Calculated properties

| compound | space group | case | theory | remark | result | observed |
|---|---|---|---|---|---|---|
| gadolinium scandate | Pnma, orthorhombic | temperature: 300, grain: 20 | Boltzmann equation in PBEsol | without scattering by spins | mean κL at room temperature (BTE, PBEsol) 3.33 W/m-K; lattice thermal conductivity along the least conductive direction at room temperature (BTE, PBEsol) 3.19 W/m-K; ratio of κph in the most conductive direction to that in the least conductive (300 K, Boltzmann equation, PBEsol) 1.09; PBEsol mean LTC in 20 nm grains at room temperature from Boltzmann transport theory 1.72 W/m-K | thermal conductivity 3.5 W/(m K) (350 K, 3-omega) |
| MgRh₂TiO₆ | R3, rhombohedral | temperature: 300 | Boltzmann equation in PBEsol | - | mean κL at room temperature (BTE, PBEsol) 14.81 W/m-K; lattice thermal conductivity along the least conductive direction at room temperature (BTE, PBEsol) 13.31 W/m-K; ratio of κph in the most conductive direction to that in the least conductive (300 K, Boltzmann equation, PBEsol) 1.34; average phonon linewidth-to-frequency ratio at room temperature from the Boltzmann transport equation with PBEsol 1.24 %; ratio of off-diagonal to total phonon thermal conductivity at room temperature in a PBEsol BTE calculation 1.63 % | - |